PET-OMAD-S (machine-learned potential) predicts that GaBAs2 (P-4m2) has a mean linear thermal expansion coefficient at 300 K of 5.877 10⁻⁶/K, a mean Grüneisen parameter at 300 K of 0.830, a heat capacity at constant pressure at 300 K of 84.72 J/(mol K) and an entropy at 298.15 K of 101.20 J/(mol K).
a learned potential, quasi-harmonic to first order, at constant pressure, on a structure that the potential relaxed and DFT didn't predicts that Tb2Rh3In (R-3m) has a heat capacity at constant pressure at 300 K by a learned potential of 147.6 J/(mol K).
When MgCO3 (R-3c) is measured, the linear thermal expansion coefficient is 11 10⁻⁶/K (calcite), the Grüneisen parameter is 1.32 (magnesite, 298 K), the heat capacity is 75 J/(mol K) (magnesite, 291 K) and the standard entropy is 65.7 J/(mol K) (298 K). PET-OMAD-S (machine-learned potential) predicts that calcite-type magnesium carbonate (MgCO3) has a lowest optical phonon at the zone centre (negative if imaginary) of 212.1 cm⁻¹, a mean linear thermal expansion coefficient at 300 K of 9.527 10⁻⁶/K, a mean Grüneisen parameter at 300 K of 1.135, a heat capacity at constant pressure at 300 K of 76.30 J/(mol K) and an entropy at 298.15 K of 65.25 J/(mol K).
PBEsol, harmonic, at constant volume predicts that HfAu3 (Pmmn) (element: Au) has a harmonic heat capacity at 298 K by PBEsol of 97.6 J/(mol K).
PBEsol gives CsRb2Cl3 (P-3m1) a mean electronic relative permittivity of 2.825, a mean linear thermal expansion coefficient at 300 K of 51.56 10⁻⁶/K, a mean Grüneisen parameter at 300 K of 2.292, a heat capacity at constant pressure at 300 K of 162.90 J/(mol K), an entropy at 298.15 K of 294.06 J/(mol K) and a long-wavelength refractive index (mean over directions) of 1.681.
PBEsol gives CaGaGeH (P3m1) a mean linear thermal expansion coefficient at 300 K of 15.80 10⁻⁶/K, a mean Grüneisen parameter at 300 K of 1.287, a heat capacity at constant pressure at 300 K of 79.08 J/(mol K) and an entropy at 298.15 K of 107.76 J/(mol K).
a learned potential, harmonic, on a structure that the potential relaxed and DFT didn't predicts that ullmannite-type PdSbS (P213) has a ratio of the lowest phonon gap's upper edge to its lower (1 if there is no gap) by a learned potential of 1.17, a zero-point energy by a learned potential of 32.4 meV per atom and a vibrational entropy at 298 K by a learned potential of 98.7 J/(mol K).
r²SCAN, harmonic gives Th3Ni3Sb4 (I-43d) (element: Sb) a ratio of the lowest phonon gap's upper edge to its lower (1 if there is no gap) by r2SCAN of 1.04, a zero-point energy by r2SCAN of 23.7 meV per atom, a vibrational entropy at 298 K by r2SCAN of 389 J/(mol K), a mean frequency of Sb's vibrations by r2SCAN of 134 cm⁻¹, a mean force constant of Sb by r2SCAN of 137 N/m and a root-mean-square displacement of Sb along one axis at 0 K by r2SCAN of 0.0338 Å.
Experimentally, TaC (B1, Fm-3m) at ambient pressure has a standard entropy of 42.4 J/(mol K) (298 K). Experimentally, TaC (Fm-3m) at ambient pressure has a linear thermal expansion coefficient of 6.7 10⁻⁶/K (polycrystal, 298 to 1273 K) and a heat capacity of 36.72 J/(mol K) (298 K, quoted from the NIST Chemistry WebBook). PBEsol predicts that rock-salt tantalum carbide (TaC) (Fm-3m) (at 7.5 GPa) has a mean linear thermal expansion coefficient at 300 K of 4.668 10⁻⁶/K, a mean Grüneisen parameter at 300 K of 1.880, a heat capacity at constant pressure at 300 K of 36.60 J/(mol K) and an entropy at 298.15 K of 40.00 J/(mol K).
PET-OMat, quasi-harmonic to first order, at constant pressure (on a structure that the potential relaxed and DFT didn't) predicts that NaCa2Al3 (P6_3/mmc) has a heat capacity at constant pressure at 300 K by a learned potential of 147.6 J/(mol K).
In experiments on SiC (6H, P63mc), the linear thermal expansion coefficient is 4.3 10⁻⁶/K (in the basal plane) and the linear thermal expansion coefficient is 4.7 10⁻⁶/K (along c). In experiments on SiC (phase not stated), the Grüneisen parameter is 0.76 (300 K) and the heat capacity is 26.8 J/(mol K) (ceramic, 298 K, sintered). In experiments on SiC (α, P63mc), the linear thermal expansion coefficient is 4.4 10⁻⁶/K (ceramic, 298 to 1273 K). PET-OMAD-S (machine-learned potential) predicts that SiC (P3m1) has a lowest optical phonon at the zone centre (negative if imaginary) of 157.8 cm⁻¹, a mean linear thermal expansion coefficient at 300 K of 2.241 10⁻⁶/K, a thermal expansion coefficient across the c axis at 300 K of 1.987 10⁻⁶/K, a thermal expansion coefficient along the c axis at 300 K of 2.749 10⁻⁶/K, a mean Grüneisen parameter at 300 K of 0.617 and a heat capacity at constant pressure at 300 K of 28.18 J/(mol K).
PET-MAD, harmonic, on a structure that the potential relaxed and DFT didn't predicts that ThTi2N4 (R-3m) has a ratio of the lowest phonon gap's upper edge to its lower (1 if there is no gap) by a learned potential of 1.09, a zero-point energy by a learned potential of 68.7 meV per atom and a vibrational entropy at 298 K by a learned potential of 129.5 J/(mol K).
PBEsol, quasi-harmonic to first order, at constant pressure, with the electrons' part, if any gives Tl3BiTe3 (R3c) a heat capacity at constant pressure at 300 K by PBEsol of 179.9 J/(mol K).
r²SCAN+rVV10, harmonic gives Cs2Tl3I5Br2 (P4/mmm) a ratio of the lowest phonon gap's upper edge to its lower (1 if there is no gap) by r2SCAN of 1.32, a zero-point energy by r2SCAN of 10.6 meV per atom and a vibrational entropy at 298 K by r2SCAN of 727 J/(mol K).
a learned potential, quasi-harmonic to first order, at constant pressure, on a structure that the potential relaxed and DFT didn't gives Y3Cu3Sb4 (I-43d) a heat capacity at constant pressure at 300 K by a learned potential of 244 J/(mol K).
When K2SiF6 (Fm-3m) is measured, the standard entropy is 226 J/(mol K) (298 K). r²SCAN+rVV10, harmonic predicts that cubic potassium hexafluorosilicate (K2SiF6) has a ratio of the lowest phonon gap's upper edge to its lower (1 if there is no gap) by r2SCAN of 1.34, a zero-point energy by r2SCAN of 60.2 meV per atom and a vibrational entropy at 298 K by r2SCAN of 217.8 J/(mol K).
PBEsol predicts that cadmium germanium nitride (CdGeN2) (R-3m) has an entropy at 298.15 K of 87.52 J/(mol K).
self-consistent phonons (a learned potential corrected by PBEsol, on DFT's structure as the potential relaxed it when warm) predicts that Ba2NCl (R-3m) (temperature: 300) has a vibrational entropy at 300 K by SCPH in a potential corrected to PBEsol of 158.8 J/(mol K) and a temperature from which it is stable by SCPH in a potential corrected to PBEsol of 0.0 K.
Measurements on Na (Im-3m) find a heat capacity of 28.4 J/(mol K) (293 K) and a standard entropy of 12.2 cal/(mol K) (298 K, heat capacity integration). PBEsol predicts that Na (C2/m) has a heat capacity at constant pressure at 300 K of 26.07 J/(mol K) and an entropy at 298.15 K of 47.36 J/(mol K).
r²SCAN+rVV10, quasi-harmonic to first order, at constant pressure gives Cs2ZnPdF6 (Fm-3m) a heat capacity at constant pressure at 300 K by r2SCAN of 234 J/(mol K).
PET-OMAD-S (machine-learned potential) predicts that BaMg2Sb2 (P-3m1) has an entropy at 298.15 K of 198.60 J/(mol K).
PBEsol gives ZrTi3N4 (Pm-3m) a mean linear thermal expansion coefficient at 300 K of 6.890 10⁻⁶/K, a mean Grüneisen parameter at 300 K of 1.861, a heat capacity at constant pressure at 300 K of 155.20 J/(mol K) and an entropy at 298.15 K of 132.80 J/(mol K).
a learned potential, harmonic, on a structure that the potential relaxed and DFT didn't gives thallium antimony telluride (TlSbTe2) (P-1) a ratio of the lowest phonon gap's upper edge to its lower (1 if there is no gap) by a learned potential of 1.15, a zero-point energy by a learned potential of 14.6 meV per atom and a vibrational entropy at 298 K by a learned potential of 214.0 J/(mol K).
PBEsol gives RuOs3Si4 (Im-3m) a mean linear thermal expansion coefficient at 300 K of 7.240 10⁻⁶/K, a mean Grüneisen parameter at 300 K of 2.281, a heat capacity at constant pressure at 300 K of 180.00 J/(mol K) and an entropy at 298.15 K of 201.84 J/(mol K).
PBEsol, quasi-harmonic to first order, at constant pressure, with the electrons' part, if any gives ZnNi4O5 (I4/m) a heat capacity at constant pressure at 300 K by PBEsol of 217 J/(mol K).
a learned potential, harmonic, at constant volume, on a structure that the potential relaxed and DFT didn't predicts that Ho5O7Cl (R-3m) has a harmonic heat capacity at 298 K by a learned potential of 268 J/(mol K).
a learned potential, harmonic, at constant volume, on a structure that the potential relaxed and DFT didn't gives GdAlWO6 (P-31c) a harmonic heat capacity at 298 K by a learned potential of 162.0 J/(mol K).
PET-OMAD, anharmonic (SCPH), at 300 K, on a structure that the potential relaxed and DFT didn't gives RbSbTe2 (R-3m) (temperature: 300) a volume at 300 K by SCPH in a learned potential of 37.27 Å³ per atom and a vibrational entropy at 300 K by SCPH in a learned potential of 204.8 J/(mol K).
PBEsol, quasi-harmonic to first order, at constant pressure gives HoB2C2 (P4/mbm) a heat capacity at constant pressure at 300 K by PBEsol of 72.5 J/(mol K).
PBEsol gives YCu (R-3m) a mean linear thermal expansion coefficient at 300 K of 12.73 10⁻⁶/K, a mean Grüneisen parameter at 300 K of 1.454, a heat capacity at constant pressure at 300 K of 50.34 J/(mol K) and an entropy at 298.15 K of 86.58 J/(mol K).
a learned potential, harmonic, on a structure that the potential relaxed and DFT didn't predicts that Ni7O8 (Fm-3m) has a ratio of the lowest phonon gap's upper edge to its lower (1 if there is no gap) by a learned potential of 1, a zero-point energy by a learned potential of 64.7 meV per atom and a vibrational entropy at 298 K by a learned potential of 262 J/(mol K).
PBEsol gives YPd2Sn (Fm-3m) a lowest optical phonon at the zone centre (negative if imaginary) of 66.84 cm⁻¹, a mean linear thermal expansion coefficient at 300 K of 18.69 10⁻⁶/K, a mean Grüneisen parameter at 300 K of 3.201, a heat capacity at constant pressure at 300 K of 103.96 J/(mol K) and an entropy at 298.15 K of 184.08 J/(mol K).